{"compound": "ordered Cd0.25Hg0.5Zn0.25S(100)", "space_group": "I-42m", "system": "t_film = 14.3 Å", "method": "mBEEF", "remark": "doubtful: it includes the strain energy of another functional's geometry", "surface energy γ [J/m2]": 0.61}
{"compound": "Ba2Sr2Sb2O", "space_group": "I4/mmm", "method": "r²SCAN+rVV10", "B0 [GPa]": 43}
{"compound": "Ca4AlP (calcium aluminum phosphide)", "space_group": "P2/c", "method": "r2SCAN meta-GGA", "remark": "metallic, and in good metals electrons carry most of the heat", "bulk/shear modulus ratio": 1.71, "longitudinal sound velocity [km/s]": 5.18, "speed of sound (transverse waves) [km/s]": 2.97, "average acoustic velocity [km/s]": 3.30, "Debye temperature [K]": 305, "minimal lattice thermal conductivity (k_min) [W/(m K)]": 0.60}
{"compound": "LiSrPuSe3", "space_group": "P21/m", "method": "r²SCAN+rVV10 shifted to the HSE06 gap", "refractive index n (λ → ∞)": 2.37, "electronic dielectric constant": 5.61, "refractive index at 589 nm": 2.69, "double refraction at long wavelengths": 0.165, "birefringence Δn at 589 nm": 0.424, "photon energy hν at the 1 per micron onset of direct absorption [eV]": 2.02}
{"compound": "Pd2RhSb", "space_group": "P4/mmm", "method": "r2SCAN meta-GGA", "ρλ along the worst axis [×10⁻¹⁶ Ω m²]": 29.1}
{"compound": "chalcopyrite silver gallium telluride", "method": "r²SCAN0", "V/N [A^3/atom]": 30.4, "measured": "volume = 29.51 Å³/atom (diffraction)"}
{"compound": "spinel magnesium thioaluminate", "method": "r2SCAN meta-GGA", "total magnetic moment per atom [μB per atom]": 0.00}
{"compound": "RbCr4TiSe8 (rubidium chromium titanium selenide)", "space_group": "C2/m", "method": "r2SCAN meta-GGA", "calculated Eg [eV]": 0.00}
{"compound": "HoFeC2", "space_group": "Amm2", "method": "r2SCAN meta-GGA", "density [g/cm³]": 8.39, "energy above the convex hull of competing phases [meV/atom]": 26, "D(EF) [per eV per atom]": 0.37}
{"compound": "BaZnTiSe4 (barium zinc titanium selenide)", "space_group": "P4/nbm", "system": "temperature: 300 K", "method": "r²SCAN+rVV10", "lattice thermal conductivity κL of an individual 100 nm crystallite along the a axis [W/(m K)]": 1.1, "lattice thermal conductivity κL of an individual 100 nm crystallite along the b axis [W/(m K)]": 1.1, "intragrain lattice thermal conductivity along c for a grain size of 100 nm [W/(m K)]": 2.0}
{"compound": "intermetallic Ba2Cd", "space_group": "I4/mmm", "method": "r²SCAN+rVV10", "shortest Ba–Cd bond length [Å]": 3.60}
{"compound": "Y3MnO6 (yttrium manganese oxide)", "space_group": "Cmc2_1", "system": "temperature: 300 K", "method": "r²SCAN+U", "κL [W/(m K)]": 3.3, "isotopically pure lattice thermal conductivity [W/(m K)]": 3.3, "κL at 100 nm grain size [W/(m K)]": 2.4, "thermal diffusivity of the lattice [mm²/s]": 1.3, "CV [MJ/(m³ K)]": 2.55, "heat-capacity-weighted mean anharmonic linewidth relative to frequency (%)": 3.3}